| compound | symmetry | case | functional | remark | result | experiment |
|---|---|---|---|---|---|---|
| Y2ScAlS6 | R3 | - | r2SCAN | - | bandgap pressure coefficient α_P 0.6 meV/GPa; computed band-gap deformation potential dE_g/d ln V -0.05 eV; computed V(∂E_g^dir/∂V) -1.04 eV; bulk modulus B 77.1 GPa | - |
| amorphous Sb10Te75Se15 | - | - | r2SCAN+rVV10 | a learned potential made the glass; this method failed its lab check; its conductivities tend to be low | Allen-Feldman thermal conductivity at 300 K 0.148 W m⁻¹ K⁻¹; thermal diffusivity at 300 K 0.128 mm²/s | - |
| Hf2VAl3 | R-3m | - | r2SCAN+SOC | - | magnetic anisotropy constant K 0.92 MJ/m³; magnetocrystalline anisotropy energy 0.60 meV per magnetic atom | - |
| Ba3MgN2O | P4/mmm | - | HSE06 | - | lowest zone-centre optic mode frequency (negative when imaginary) 20.89 1/cm | - |
| Sc2CHF | P3m1 | - | r2SCAN | - | fluorine 2p occupation number per atom 5.6; centroid of the occupied F 2p PDOS (E_VBM = 0) -6.96 eV | - |
| VNi | R-3m | - | SevenNet-0 (machine-learned potential) | - | atomic volume 12 A^3/atom | - |
| m = 7 monophosphate tungsten bronze W7O17(PO4)2 | - | - | r2SCAN+U | - | saturation magnetic polarisation J_s 0.048 T; spin polarisation at the Fermi level 35 % | - |
| BeAl2HfN4 | Pc | - | r2SCAN | - | static ε_r 12 | - |
| BaGa2Se2Te2 | Cccm | - | HSE06 | - | computed E_gap 1.9 eV | - |
| tetragonal SnO | - | interstitial Cl diffusion, charge state -1 | CCSD(T) embedded in RPA+ | this method missed its lab check | migration barrier in the (0 0 1) plane 0.09 eV | - |
| Hf2GaSb3 | P-4m2 | - | PBEsol+SOC | - | Drude plasma frequency in the a direction 4.5 eV; plasma frequency ω_p along c 2.2 eV | - |
| LaNi2Si3 | I4/mmm | - | r2SCAN | - | imaginary part of the interband dielectric function at 0.5 eV 68; imaginary part of the interband dielectric function at 0.75 eV 40; imaginary part of the interband dielectric function at 1 eV 27; imaginary part of the interband dielectric function at 1.25 eV 18; imaginary part of the interband dielectric function at 1.5 eV 17; imaginary part of the interband dielectric function at 2 eV 13 | - |
| α-SrAl2O4 | - | - | HSE06 | - | computed min. direct gap 6.04 eV | band gap = 6.5 eV |
| SrMoO4 | I4_1/a | at 16 gigapascals | PET-OMat-S (machine-learned potential) | - | atomic volume 13 A^3/atom | SrMoO4 (I41/a) at ambient pressure: volume = 14.71 Å³/atom (diffraction) |
| LaCuHf2N4 | Cmcm | antisite Cu on the Hf sublattice (Cu_{Hf}), host decomposition products as atomic reservoirs | r2SCAN with HSE06 band edges | - | formation energy for E_F in the middle of the band gap 2.89 eV | - |
| CuCoSnS4 | Imma | electron carriers | r2SCAN+SOC | The undoped crystal's own electrons and holes change the coefficient by 10 μV/K or more up to 10¹⁹ per cm³ at 600 K and up to 10²⁰ at 900 K, and the second set's often at heavier doping and lower temperature too. Those values hang on the gap, and on giving electrons and holes the same relaxation time. r2SCAN usually makes a gap too narrow | Seebeck coefficient α for a doping density of 1e+18/cm³ at 900 K -189 μV/K; Seebeck coefficient α for a doping density of 1e+19/cm³ at 900 K -263 μV/K; Seebeck coefficient α for a doping density of 1e+20/cm³ at 900 K -327 μV/K; Seebeck coefficient α for a doping density of 1e+21/cm³ at 900 K -159 μV/K | - |
| Nb3Au2 | I4/mmm | +2.4% biaxial strain in the (001) plane | r2SCAN | without LO-TO splitting | highest phonon wavenumber at q = 0 (without LO–TO splitting) 244 1/cm | - |
| BaAu2In5 | C2/m | - | r2SCAN | - | absorption cross section per particle volume (C_abs/V) for a small sphere immersed in water, 400 to 700 nm 12 μm²/μm³; absorption cross section per particle volume (C_abs/V) for a small sphere immersed in water, 700 to 1350 nm 3.2 μm²/μm³ | - |
| HgBiAs | P3m1 | - | r2SCAN+rVV10 | - | atomic volume 27 A^3/atom | - |
| C12H30N8O6Pt | P-1 | - | r2SCAN+rVV10 | - | hole eff. mass (15° from c) 1.6 m_0; m_h* (15° from b*) 12 m_0 | - |
| La4Se3 | R-3m | - | r2SCAN+rVV10 | - | imaginary part of the interband dielectric function at 0.5 eV 63; imaginary part of the interband dielectric function at 0.75 eV 44; imaginary part of the interband dielectric function at 1 eV 24; imaginary part of the interband dielectric function at 1.25 eV 15; imaginary part of the interband dielectric function at 1.5 eV 7.6; imaginary part of the interband dielectric function at 2 eV 4.6 | - |
| In2BiSbTe4 | P2/m | - | r2SCAN | - | atomic volume 33 A^3/atom | - |
| Ta5Ga3 | - | (100) surface slab, ≈10 Å thick, Ga → Al substitution at the outermost Ga sites | PBEsol | - | mean nearest-neighbour (NN) spacing 2.632 Å; height difference Δz between the highest and lowest atoms 8.983 Å; substituent–host nearest-neighbor distance in the film 2.661 Å | - |
| Cs2Rb3KBr6 | C2/m | - | r2SCAN+rVV10 | - | K quadrupolar coupling magnitude 0.510 MHz; highest K NQR frequency 0.264 MHz | - |
| NbRuP | Pnma | dilute Cu dopant | r2SCAN | it replaces Ru | E_sol at the solubility limit 0.77 eV; solute-induced volume change -1.5 Å³ per solute atom | - |
| InSn4Bi | C2/m | - | r2SCAN | - | compression modulus 34 GPa | - |
| rhombohedral alumina(0001) on a hexagonal molybdenum ditelluride (0001) substrate | - | - | r2SCAN+rVV10 with HSE06 band edges | - | VBO (Al2O3 relative to MoTe2) -1.89 eV; CBO (Al2O3 relative to MoTe2) 5.10 eV | - |
| LaSi2 | P6/mmm | - | r2SCAN | - | unscreened free-carrier plasma energy ħω_p 6.14 eV; minimum principal-axis bare plasma energy ħω_p,min 4.27 eV; energy of the lowest plasmon mode 13.94 eV; plasmonic figure of merit −ε′/ε″ at 633 nm 0.73; solar absorptance of an opaque sample 35 %; VLT (10 nm film) 31 % | - |
| Zr3CN2 (10-12) | P-3m1 | outermost layer Zr3CN2, subsurface Zr3CN2 | r2SCAN | - | vacuum work function 2.5 eV | - |
| NaLiNi(PO4)F | P2_1/c | 600 K | r2SCAN+U | - | ω at 50% κ_ph accumulation 64 1/cm; ω at 90% κ_ph accumulation 293 1/cm | - |
| bixbyite In2O3 | Ia-3 | -1.5% biaxial strain in the (111) plane | r2SCAN | - | lowest zone-centre optic mode frequency (negative when imaginary) 96.69 1/cm; relative permittivity ε_r (electronic contribution, averaged over directions) 4.272; static refractive index n(0) averaged over directions 2.067 | unstrained In2O3 (Ia-3): refractive index = 2.043 (single crystal, at 800 nm); unstrained In2O3 (bixbyite, Ia-3): electronic permittivity = 4.6 |
| Mg4SnSiO8 | C2/m | neutral antisite Sn on the Mg sublattice (Sn_{Mg}) (4-fold site), supercell size: 28 atoms | HSE06 | - | computed widest band gap in the vicinity of the Fermi level 2.758 eV; computed highest occupied to lowest unoccupied eigenvalue gap 2.758 eV | - |